Within r²SCAN, ThRh3 [Pm-3m] is found to have a heat of formation of -0.73 eV atom⁻¹. Experimentally, it has a formation enthalpy of -241 kJ/mol (high-temperature direct synthesis calorimetry).
Within r²SCAN+U, WCr₂CuO₈ [Cmmm] is found to have a heat of formation of -1.84 eV atom⁻¹.
InPt₄La [Cmmm] was studied in GGA-PBEsol, where its heat of formation equals -0.78 eV atom⁻¹.
Within r²SCAN+D3(BJ), Ta₂BSe₂ [R3̄m] is found to have a heat of formation of -0.90 eV atom⁻¹.
Within r²SCAN-L, Al₂GaZnCd [I4mm] (remark: doubtful: it includes the strain energy of another functional's geometry) is found to have a heat of formation of 0.06 eV atom⁻¹.
ScMgZr4 [P21/m] was studied in r²SCAN, where its heat of formation equals 0.08 eV atom⁻¹.
PbSrBaCl₆ [P3̄1c] was studied in r²SCAN+rVV10, where its heat of formation equals -2.37 eV atom⁻¹.
Within r²SCAN+U+rVV10, TiRbI₃ [C2/m] is found to have a heat of formation of -1.29 eV atom⁻¹.